{"formula": "KPH", "sg": "P1", "xc": "SCAN", "V/N [Å³ per atom]": 25.1}
{"formula": "ScTi5N4", "sg": "P-1", "xc": "r2SCAN", "V/N [Å³ per atom]": 11.8}
{"formula": "K2Te5", "sg": "C2/m", "xc": "PBEsol", "V/N [Å³ per atom]": 36.0}
{"formula": "RhB", "sg": "P63/mmc", "xc": "r2SCAN", "V/N [Å³ per atom]": 10.1}
{"formula": "GaAlP2", "sg": "P3m1", "case": "under uniaxial strain of +3% in the [11-20] direction", "xc": "LDA", "V/N [Å³ per atom]": 20.4}
{"formula": "Ga2AlTe3", "sg": "C2/m", "xc": "r2SCAN", "V/N [Å³ per atom]": 32.6}
{"formula": "NaAg2ZnBr6", "sg": "C2/c", "xc": "r2SCAN+rVV10", "V/N [Å³ per atom]": 27.6}
{"formula": "Pt3Te2Se4", "sg": "Cm", "xc": "r2SCAN+D3(BJ)", "V/N [Å³ per atom]": 22.0}
{"formula": "ThPo2Cl2", "sg": "C2/m", "xc": "r2SCAN+rVV10", "V/N [Å³ per atom]": 33.7}
{"formula": "AlGa3N2PAs", "sg": "Cm", "xc": "r2SCAN", "V/N [Å³ per atom]": 15.8}
{"formula": "Mg2ZnBN3", "sg": "P63/mmc", "xc": "PET-OMAD-S (machine-learned potential)", "V/N [Å³ per atom]": 12.1}
{"formula": "In2O3", "sg": "Cmc21", "case": "+3% biaxial strain in the (001) plane", "xc": "PBEsol", "V/N [Å³ per atom]": 20.0, "lab value": "unstrained In2O3 (R-3c): volume 12.61 Å³/atom (diffraction)"}
{"formula": "CsSrCrS4", "sg": "P21/m", "xc": "r2SCAN+rVV10", "V/N [Å³ per atom]": 27.3}
{"formula": "Cd4S3Te", "sg": "Pm", "xc": "r2SCAN", "V/N [Å³ per atom]": 27.6}
{"formula": "TiV4Al2C3", "sg": "R-3m", "xc": "r2SCAN", "V/N [Å³ per atom]": 11.5}
{"formula": "Zr4AsTe5", "sg": "C2/m", "xc": "r2SCAN", "V/N [Å³ per atom]": 27.8}
{"formula": "CrB5", "sg": "P-6m2", "xc": "r2SCAN", "V/N [Å³ per atom]": 7.6}
{"formula": "BiSn4Te2Se", "sg": "P2/m", "xc": "r2SCAN+rVV10", "V/N [Å³ per atom]": 30.0}
{"formula": "Cs2Ba3(P2O7)2", "sg": "P212121", "xc": "AM05", "V/N [Å³ per atom]": 18.0, "lab value": "volume 17.60 Å³/atom (296 K, diffraction)"}
{"formula": "CrB-type YSi", "xc": "PBE", "V/N [Å³ per atom]": 21.7}
{"formula": "CaAg2Ga3", "sg": "P6/mmm", "xc": "BEEF-vdW", "V/N [Å³ per atom]": 20.6}
{"formula": "YSc3Zn4", "sg": "P4/mmm", "xc": "r2SCAN", "V/N [Å³ per atom]": 19.5}
{"formula": "Sr2Pd2Ga", "sg": "Fdd2", "xc": "PBEsol", "V/N [Å³ per atom]": 23.5}
{"formula": "K2H2I3Br", "sg": "P3m1", "xc": "r2SCAN", "V/N [Å³ per atom]": 43.5}
{"formula": "Ca8PdN4", "sg": "F-43m", "xc": "r2SCAN", "V/N [Å³ per atom]": 22.5}
{"formula": "Y4N2SF2", "sg": "R-3m", "xc": "r2SCAN", "V/N [Å³ per atom]": 15.6}
{"formula": "Y10BC", "sg": "C2/m", "xc": "HSE12s", "V/N [Å³ per atom]": 29.5}
{"formula": "CdSnBe2Te4", "sg": "C2", "xc": "PET-MAD-S 1.6 (machine-learned potential)", "V/N [Å³ per atom]": 28.9}
{"formula": "Zn2GeSiN4", "sg": "Pmn21", "xc": "HSE06", "V/N [Å³ per atom]": 10.8}
{"formula": "Hf3TiC4", "sg": "Pm-3m", "xc": "r2SCAN", "V/N [Å³ per atom]": 12.0}
{"formula": "Li2Se", "sg": "Pn-3m", "xc": "AM05", "V/N [Å³ per atom]": 28.9, "lab value": "Li2Se (Fm-3m): volume 18.05 Å³/atom (diffraction)"}
{"formula": "Ba2Mg2Zn3", "sg": "C2/m", "xc": "r2SCAN", "V/N [Å³ per atom]": 26.4}